We ran HISS on the point defect Cl(S) in a sheet of strontium dithionate (x_Cl = 25%) (remark: doubtful) and found that its electron affinity is 4.71 eV.
When orthorhombic ruthenium tetracarbonyl [Ibam] is calculated with rVV10, the lowest optical phonon at the zone centre (negative if imaginary) is 43.85 cm⁻¹.
When Ti5Si3 [P63/mcm] is calculated with GGA-PBEsol, the lattice constant a is 7.406 Å and the lattice constant c is 5.067 Å. As measured, it has a = 7.456, c = 5.149 Å (polycrystal, 295 K, X-ray diffraction).
When Ca2PtO4 [Pbam] is calculated with r²SCAN (remark: doubtful), the hole mass (harmonic mean over directions) is 2.097 m_e.